Calculated properties

LaCaN (space group R3m) was studied in r2SCAN+rVV10, where its density equals 4.41 g/cm³ and its cohesive energy equals 4.72 eV/atom.
cadmium metavanadate (space group C2/m) was studied in PBE0, where its computed band gap equals 5.07 eV.
Mo2ZnLi2N4 (space group R3m) was studied in GGA-PBEsol, where its energy of formation equals -0.62 eV/atom.
Al3Sr2BaGe3H3 (space group R3) was studied in PET-OMAD-S (machine-learned potential), where its transverse speed of sound in a polycrystal equals 2.873 km/s and its elastic Debye temperature equals 351.5 K.
GeP2 (space group Pmc21) was studied in r2SCAN+rVV10, where its mean electron mass equals 0.38 m_e.
Within r2SCAN meta-GGA, ThAuN (space group I41/amd) is found to have a volume of 21.4 Å³/atom.
BiTlMg (space group Pnma) was studied in r2SCAN+rVV10, where its computed least direct gap equals 0.57 eV.
Within r2SCAN meta-GGA, YAuIn (space group P-62m) is found to have a volume of 22.8 Å³/atom. In the lab, it shows a volume of 22.24 Å³/atom (diffraction).
Within r2SCAN meta-GGA, Ca3K2Ge8 (space group R-3m) is found to have a density of 3.04 g/cm³, an energy above competing phases of 92 meV/atom and a cohesive energy of 3.38 eV/atom.
ZnAlPSe (space group Pmn21) was studied in r2SCAN meta-GGA, where its volume equals 21.9 Å³/atom.
Within PBE+D3(BJ), a two-dimensional crystal of 1T-titanium diselenide (1 layer) is found to have a cleavage energy of 0.56 J/m2.
Within r2SCAN+rVV10, a (0001)-oriented surface of ThK2P2 (space group P-3m1) is found to have a surface energy of 0.12 J/m2.
Within r2SCAN meta-GGA, SrAuSb (space group P63/mmc) is found to have a density of 7.96 g/cm³, a cohesive energy of 3.61 eV/atom and a states at Fermi level of 0.028 per eV per atom.
LiHCl2 (space group Pmn21) was studied in r2SCANh, where its net moment equals 0.00 μB/atom.
Ni2Tl5Cl9 (space group C2/m) was studied in r2SCAN+U, where its largest atomic moment equals 1.65 μB, its magnetisation equals 0.00 T and its lead of parallel spins over the best other order equals -8.8 meV per magnetic atom.
Within PET-MAD-S 1.6+D3(BJ) (machine-learned potential), a two-dimensional crystal of PtSnS2Se2 (space group Pm) (1 layer) is found to have a cleavage energy of 0.38 J/m2.
GaBPSb (space group P3m1) was studied in GGA-PBEsol, where its lowest optical phonon at the zone centre (negative if imaginary) equals 73.43 cm⁻¹.
Within PET-MAD-S 1.6 (machine-learned potential), AlGaScN3 (space group P3m1) is found to have a bulk modulus of 237 GPa.
SiC3O8 (space group P3m1) was studied in revPBE, where its hole mass (harmonic mean over directions) equals 1.478 m_e.
Cs2TlNiO4 (space group Cmc21) (pH: 7) was studied in a Pourbaix diagram (r2SCAN+U, with tabulated energies of ions and oxides), where its driving force to decompose in water at pH 7 and 1.23 V equals 0.51 eV per atom, its share of its atoms other than O and H that dissolve or leave as gas at pH 7 and 1.23 V equals 75 % and its volume of the solids with oxygen that it turns into at pH 7 and 1.23 V, over its own equals 0.2.
Within r2SCAN meta-GGA, Ra6Sb2Se3 (space group C2/m) is found to have a net moment of 0.00 μB/atom.
LaLiC (space group P42/mmc) was studied in r2SCAN meta-GGA, where its density equals 4.55 g/cm³, its energy above competing phases equals 202 meV/atom, its cohesive energy equals 4.36 eV/atom and its states at Fermi level equals 0.13 per eV per atom.
Within GGA-PBEsol, tin arsenide (space group I4mm) is found to have a density of states within about 0.2 eV of the Fermi level of 0.268 states/eV per atom, a mean Fermi velocity of 13.30 10⁵ m/s, a Drude plasma energy (mean over directions) of 7.232 eV, a Drude plasma energy (in the basal plane) of 8.553 eV, a Drude plasma energy (along c) of 3.253 eV and a resistivity times mean free path, ρλ (mean over directions) of 12.95 10⁻¹⁶ Ω m².
Within r2SCAN meta-GGA, CdBeS4C4N4 (space group C2) is found to have a volume of 29.2 Å³/atom.